First-principles data

Q: What does r2SCAN+rVV10 give for alpha-BeH2 in Ibam?
A: The formation enthalpy is -0.10 eV/atom.
As measured, BeH2 (phase not stated) has a formation enthalpy of -4.6 kcal/mol (298.15 K).

Task: estimate the r2SCAN+rVV10 result for Cs3Y2NpTe6 in C2/m.
Answer: formation enthalpy -1.59 eV/atom

Task: estimate the r2SCAN+D3(BJ) result for AsP5 in Cm.
Answer: formation enthalpy 0.03 eV/atom

Q: What does BEEF-vdW, with its ensemble's spread give for wurtzite cadmium(II) selenide in P6₃mc?
A: The formation enthalpy is -0.63 eV/atom.
When it is measured, the formation enthalpy is -143 kJ/mol (298 K, experimental value quoted from handbooks).

Q: What does r2SCAN meta-GGA give for Ni6CuAgIn4 in I4/mmm?
A: The formation enthalpy is 0.00 eV/atom.

Task: estimate the MS2 result for GaNaSi in P6₃/mmc (remark: doubtful: it includes the strain energy of another functional's geometry).
Answer: formation enthalpy 0.02 eV/atom

Q: What does HSE06 hybrid DFT give for TaW in Pmm2 (remark: doubtful: it includes the strain energy of another functional's geometry)?
A: The formation enthalpy is 0.07 eV/atom.

Task: estimate the AM05 result for manganese bismuth telluride in R-3m.
Answer: formation enthalpy -0.14 eV/atom

Task: estimate the r2SCAN meta-GGA result for Zn₂AuMg₄Ba in R-3m.
Answer: formation enthalpy -0.22 eV/atom

Q: What does r2SCAN meta-GGA give for Pb₄PdCs₃ in Pmmn?
A: The formation enthalpy is -0.33 eV/atom.

Task: estimate the r2SCAN meta-GGA result for Ti5Al3 in Cmmm.
Answer: formation enthalpy -0.33 eV/atom

Task: estimate the r2SCAN meta-GGA result for Al₂CuYb in R-3m.
Answer: formation enthalpy -0.43 eV/atom

Q: What does r2SCAN meta-GGA give for niobium(IV) diphosphate in P2₁?
A: The formation enthalpy is -2.49 eV/atom.

Task: estimate the r2SCAN meta-GGA result for BiPt₆Pd₅ in Immm.
Answer: formation enthalpy -0.05 eV/atom

Q: What does r2SCAN+rVV10 give for (NH4)2S5 in P21/c?
A: The formation enthalpy is -0.30 eV/atom.
Experiment gives (NH4)2S5 (phase not stated) a formation enthalpy of -69.4 kcal/mol (298 K).

Q: What does r2SCAN meta-GGA give for Rb2LiBrF6 in Pmmn?
A: The formation enthalpy is -2.19 eV/atom.

Q: What does r2SCAN+rVV10 give for Bi₂Y₄AsP in P2/m?
A: The formation enthalpy is -1.46 eV/atom.

Task: estimate the r2SCANh result for Zn2SiO4 in R-3.
Answer: formation enthalpy -2.30 eV/atom
When it is measured, the formation enthalpy is -1636.7 kJ/mol, or -2.4233 eV/atom (298 K).

Q: What does GGA-PBEsol give for CaSrPBr in R3m?
A: The formation enthalpy is -1.64 eV/atom.

Task: estimate the GGA-PBEsol result for KCrS2O8 in P-3.
Answer: formation enthalpy -1.76 eV/atom
Measurements on KCrS2O8 (phase not stated) find a formation enthalpy of -562 kcal/mol (298 K).

Q: What does r2SCAN meta-GGA give for PdSrSi in P2₁3?
A: The formation enthalpy is -0.81 eV/atom.

Task: estimate the r2SCAN meta-GGA result for Mo₆WNb₅ in Immm.
Answer: formation enthalpy -0.12 eV/atom

Task: estimate the r2SCAN meta-GGA result for CdZnLa₃ in Cmcm.
Answer: formation enthalpy -0.26 eV/atom

Task: estimate the r2SCAN meta-GGA result for InZnAgF₆ in P-31c.
Answer: formation enthalpy -2.34 eV/atom